formula  space group  system  theory  result  lab value
SiC  P3m1  -1% uniaxial strain along [1-100]  PBEsol  lowest zone-center optical phonon frequency (negative if imaginary) 173.4 cm-1; orientation-averaged phonon thermal conductivity at 300 K 309.6 W m-1 K-1; lattice thermal conductivity perpendicular to the c axis at 300 K 357.1 W m-1 K-1; lattice thermal conductivity κ_L along c at 300 K 214.7 W m-1 K-1; direction-averaged lattice contribution to the thermal conductivity at 300 K with every element isotopically pure 348.3 W m-1 K-1  SiC (6H, P63mc): thermal conductivity = 4.9 W/(cm K) (single crystal, in the basal plane, 300 K, n-type, N impurity 1e17 per cm3, longitudinal heat flow); unstrained SiC (4H, P63mc): thermal conductivity = 4.9 W/(cm K), or 490 W/(m K) (300 K); unstrained SiC (6H, P63mc): thermal conductivity = 273 W/(m K) (single crystal, along c, 300 K, semi-insulating)
cubic Mg2 Pt1 Sb1  F-43m  -  r2SCAN  D_calc 7.91 g/cm³; energy above the convex hull of competing phases 475 meV/atom; cohesion energy 3.15 eV/atom; density of states at the Fermi level 0.72 per eV per atom  -
rhombohedral Bi2 Sn1 Te4  R-3m  -  r2SCAN with spin-orbit coupling  E_inv (r2SCAN, negative for inverted bands) -0.14 eV  -
orthorhombic Ag1 As1 Mo1 O6  P212121  -  r2SCAN with independent particles and HSE06's gap, at 589 nm  optical birefringence at λ = 589 nm (provided ħω is below the direct bandgap) 0.129; refractive index at 589 nm (for photon energies below the direct gap) 2.18  -
trigonal Ge2 Li1 Ni2  P-3m1  -  r2SCAN  average volume per atom 13 Å³ per atom  -
Na2CO3  C2/m  -  PBE  magnetization M 0.0 μB/atom  -
hcp Li  P63/mmc  -1.5% uniaxial strain along [0001]  PBEsol  ab-plane ρ × λ 9.711 10⁻¹⁶ Ω m²; ρλ along the c-axis 9.532 10⁻¹⁶ Ω m²  -
hexagonal As1 Br1 Hg3 Se4  P63mc  -  HSEsol  average volume per atom 27 Å³ per atom  -
LiZr2NbIn2  P4/mmm  -  PBEsol  magnetization M 0.0 μB/atom  -
tetragonal B2 Fe1 Ni1  I41md  -  r2SCAN  enthalpy of formation -0.3 eV/atom  -
rhombohedral As2 Cr1 Ru2 Ti1  R3m  -  r2SCAN  static dielectric constant 52  -
monoclinic Nb1 O4 W1  P21  -  r2SCAN  magnetization M 0.0 μB/atom  -
antifluorite Mg2Sn  Fm-3m  -  PBEsol  polycrystalline Poisson's ratio ν (Hill average) 0.231; polycrystalline P-wave velocity 4.766 km s⁻¹; polycrystalline transverse sound velocity 2.818 km s⁻¹; elastic Debye temperature θ_D 315.6 K  Debye temperature = 340 K (from elastic constants, from measured elastic constants)
Ba2Mg4SbAs3  Cm  -  PBEsol  mean Sb–neighbor distance (4 nearest neighbors) 2.841 angstrom; mean As–neighbor distance (4 nearest neighbors) 2.723 angstrom  -
rhombohedral Mg1 S2 V1  R-3m  -  r2SCAN  highest magnetic moment on any atom 2.39 μ_B; μ_0M 0.00 T; FM stabilisation energy against the most favourable competing order -108 meV per magnetic atom  -
trigonal Cs1 Ge1 Pt1 Rb1  P3m1  -  r2SCAN+rVV10  D_calc 5.49 g/cm³; energy above the convex hull of competing phases 27 meV/atom; cohesion energy 3.25 eV/atom; density of states at the Fermi level 0.33 per eV per atom  -
orthorhombic As1 Be4 Ga1 Te4  Imm2  (010) facet  DD-RSH-CAM, with the vacuum from r2SCAN+rVV10  depth of the valence band maximum below the vacuum level from DD-RSH-CAM 5.57 eV; surface electron affinity χ calculated with DD-RSH-CAM 2.99 eV  -
rhombohedral Bi2 Te3  R-3m  (0001)-plane biaxial strain: +2.4%  GFN1-xTB (tight binding)  average volume per atom 31 Å³ per atom  unstrained Bi2 Te3 (R-3m): volume = 33.87 Å³/atom (diffraction)
Ti2CSn MAX phase  -  +2% uniaxial strain parallel to [0001]  PET-OMat-S (machine-learned potential)  average volume per atom 15 Å³ per atom  -
trigonal ordered Hf0.5Zr0.5SSe  P-3m1  ε = +3% along [1-100], all other strain components zero  HSE06@PBE  calculated band gap 1.1 eV  -
AuInTe2  I-42d  -  r2SCAN+rVV10  D_calc 7.18 g/cm³; energy above the convex hull of competing phases 40 meV/atom; cohesion energy 3.11 eV/atom  -
Ba3SiO3  Cmcm  -  r2SCAN  calculated E_g^dir 1.16 eV  -
Ni3BeGa2  P4/mmm  -  r2SCAN  enthalpy of formation -0.4 eV/atom  -
Ni2Po2Br  R-3m  -  r2SCAN  average volume per atom 23 Å³ per atom  -